Computed values

According to r2SCANh, dolomite-type B<sub>2</sub>MgO<sub>6</sub>Sn has a magnetic moment of 0.00 μB per atom.
According to r2SCAN with HSE06 band edges, substitutional N on the O site in BaO<sub>2</sub>Sr (#166) has an emission width at 300 K (hole capture at charge -1) of 0.52 eV.
According to r2SCAN+U+rVV10 and HSE06, CoMn<sub>2</sub>O<sub>6</sub> (#12) has a highest polar longitudinal frequency of 724 cm-1.
According to r2SCAN+rVV10, substitutional Ni on the Pt site in Mn<sub>3</sub>Nb<sub>2</sub>Pt (#166) (sublattice concentration 1/4) has a density of states within about 0.4 eV of the Fermi level of 0.927 states/eV per atom.
At the r2SCAN level, V2FeCo2 (Cmc21) shows a plasma frequency of 2.09 eV, a rms Fermi velocity of 1.82 ×10⁵ m/s, a resistivity times mean free path of 22.0 ×10⁻¹⁶ Ω m², a lowest plasma frequency of 0.97 eV, a highest plasma frequency of 2.92 eV and a resistivity times mean free path along best axis of 12.4 ×10⁻¹⁶ Ω m².
According to r2SCAN, Ta3Al5 (Cmmm) has a states at the Fermi level of 0.40 per eV per atom.
At the r2SCAN level, Fe<sub>3</sub>RuTa<sub>4</sub> (#123) shows a site moments (Ta) of -0.21 μB and a site moments (Ru) of 0.10 μB.
At the r2SCAN level, LaAg10Al2 (Fmmm) shows a product of λ and the phonons' mean square energy in r2SCAN, with any correction for spin-orbit coupling of 77 meV², a logarithmic mean energy of the phonons that couple in r2SCAN, with any correction for spin-orbit coupling of 10.0 meV and a thermodynamic critical field at 0 K of 0 mT.
At the r2SCAN+U level, CuLa<sub>4</sub>O<sub>12</sub>Rh<sub>2</sub>Zn (#2) shows a site moments (Cu) of 0.68 μB.
At the r2SCAN level, Au<sub>4</sub>Sb (#74) shows a states at Fermi level with spin-orbit coupling of 0.31 per eV per atom.
At the r2SCAN level, F<sub>6</sub>SrTi (#166) shows a nearest neighbours (Ti–F) of 1.87 Å and a nearest neighbours (Sr–F) of 2.65 Å.
According to TM, Al<sub>2</sub>MgO<sub>6</sub>Zr (#164) has a computed smallest direct gap of 1.724 eV.
At the PBEsol level, rhombohedral CuO<sub>2</sub>Sc (-3.6% [0001] uniaxial strain) shows a lowest optical phonon at the zone centre (negative if imaginary) of 124.8 cm⁻¹.
According to r2SCAN+rVV10 shifted to the HSE06 gap, ClFIPu (#160) has a refractive index at long wavelengths of 1.96, an electronic permittivity of 3.83, a refractive index at 589 nm of 2.02, a birefringence at long wavelengths of 0.011, a birefringence at 589 nm of 0.025 and an onset of direct absorption at 1 per μm of 2.73 eV.
According to r2SCAN, against HSE06's band edges, Si on N's site in GaAl3N4 (Pm) has a peak of the defect's emission of 1.47 eV and a defect's classical barrier to capture of 0.90 eV.
According to r2SCAN+D3(BJ), an isolated sheet of InSb<sub>2</sub>Te<sub>4</sub> (two monolayers stacked with a 180° twist, tellurium above tellurium) has a binding energy of the two layers of 0.211 J/m².
According to r2SCAN+U, CoGeO<sub>6</sub>Tl<sub>2</sub> (#146) has a formation energy of -1.25 eV per atom.
According to r2SCAN, BaMoN<sub>3</sub>Na (#15) has an electron effective mass of 1.90 electron masses.
According to PBEsol, alpha-GeTe (R3m) has a volume of 26.2 Å³ per atom. As measured, GeTe (Fm-3m) has a volume of 27.16 Å³/atom (diffraction).
At the r2SCAN level, Cl<sub>2</sub>ILi<sub>6</sub>N (#12) shows a quadrupole coupling size (I) of 272 MHz, a highest NQR line (I) of 80.5 MHz, a field gradient Vzz (Cl) of 2.12 ×10²¹ V/m², a field gradient's asymmetry (Cl) of 0.70, a quadrupole coupling size (Cl) of 4.20 MHz and a highest NQR line (Cl) of 2.26 MHz.
According to r2SCAN, CaO<sub>6</sub>PtY<sub>2</sub> (#14) has an electrons per atom (filled shells, Y 4d) of 1.2, a band centre from the valence band top (filled shells, Y 4d) of -3.44 eV, an electrons per atom (filled shells, Pt 5d) of 7.6, a band centre from the valence band top (filled shells, Pt 5d) of -3.62 eV, an electrons per atom (filled shells, O 2p) of 5.0 and a band centre from the valence band top (filled shells, O 2p) of -3.01 eV.
At the r2SCAN level, a (010)-oriented Ga<sub>3</sub>Ni<sub>5</sub> surface (#65) (top layer Ga, then 2 Ni) shows a work function of 4.65 eV.
At the r2SCAN with HSE06 band edges level, Be vacancy in BeS (R3m) (site 3a at 0 0 0.68) (remark: further charges may be stable) shows a zero phonon line (electron capture at charge -1) of 2.25 eV, a relaxation energy (electron capture at charge -1) of 0.41 eV, a mean phonon energy (electron capture at charge -1) of 73 meV, a lower bound on the Huang Rhys factor (electron capture at charge -1) of 5.6, a classical barrier to nonradiative capture (electron capture at charge -1) of 2.09 eV and an emission peak if radiative (electron capture at charge -1) of 1.85 eV.
At the HSE06 + SOC level, hole transport in AlInSeTe<sub>3</sub>Zn (#1) shows a Seebeck coefficient at 300 K (doping 1e+18 per cm³) of 396 μV/K, a Seebeck coefficient at 300 K (doping 1e+19 per cm³) of 210 μV/K, a Seebeck coefficient at 300 K (doping 1e+20 per cm³) of 91 μV/K and a Seebeck coefficient at 300 K (doping 1e+21 per cm³) of 52 μV/K.
According to r2SCAN, InLa<sub>4</sub>Y (#11) has a hydrostatic bulk modulus of 32.8 GPa.
At the r2SCAN level, CaMg<sub>30</sub>O<sub>32</sub>Zn (#123) shows a field gradient Vzz (Ca) of 0.46 ×10²¹ V/m², a field gradient's asymmetry (Ca) of 0.00, a quadrupole coupling size (Ca) of 0.457 MHz, a highest NQR line (Ca) of 0.098 MHz, a field gradient Vzz (Zn) of -5.83 ×10²¹ V/m² and a field gradient's asymmetry (Zn) of 0.00.
According to HSE06, the (10-3) surface of C9H4MnN2O4 (P21/c) (ending in O (out of C3ONH) over H (out of COH2), C (out of MnC2ON), CH (out of C2OH), CO (out of C2OH), MnCON (out of MnC2ON), COH (out of COH2), C3ONH, 2 C, C3NH (out of C3ONH) and COH2, from the bulk band edges) has a surface ionization energy of 6.92 eV.
At the r2SCAN level, FLiNb<sub>2</sub>O<sub>6</sub>Yb (#119) shows a field gradient Vzz (Li) of 0.21 ×10²¹ V/m², a field gradient's asymmetry (Li) of 0.00, a quadrupole coupling size (Li) of 0.198 MHz, a highest NQR line (Li) of 0.099 MHz, a field gradient Vzz (Nb) of 3.52 ×10²¹ V/m² and a field gradient's asymmetry (Nb) of 0.11.
At the r2SCAN level, Br<sub>6</sub>Na<sub>2</sub>Ru (#225) (remark: doubtful: the run may have ended in a false, metastable or unconverged electronic or spin state) shows a lowest optical phonon at the zone centre (negative if imaginary) of -96.87 cm⁻¹.
According to r2SCAN, BaCa2Zn (I4/mmm) has a field gradient Vzz (Ba) of 0.68 ×10²¹ V/m², a field gradient's asymmetry (Ba) of 0.00, a quadrupole coupling size (Ba) of 3.88 MHz, a highest NQR line (Ba) of 1.94 MHz, a field gradient Vzz (Zn) of 0.53 ×10²¹ V/m² and a field gradient's asymmetry (Zn) of 0.00.
According to r2SCAN, Cr<sub>4</sub>GeSe<sub>8</sub> (#216) has a plasmonic quality −ε1/ε2 at 633 nm of 0.00, a reflectance at 633 nm of 37 %, a mean ε2 of the transitions between bands from 800 to 2500 nm of 5.2, a mean absorption of a small sphere in water from 700 to 1350 nm of 3.17 μm² per μm³ and a mean absorption of a small sphere in water from 400 to 700 nm of 9.3 μm² per μm³.
According to r2SCAN, substitutional Fe on the Nb site in InNb<sub>3</sub> (#223) (sublattice concentration 1/24) has a density of states within about 0.4 eV of the Fermi level of 1.095 states/eV per atom, a spin polarisation near the Fermi level of -4.92 % and a largest spin moment on one atom of 2.934 μB.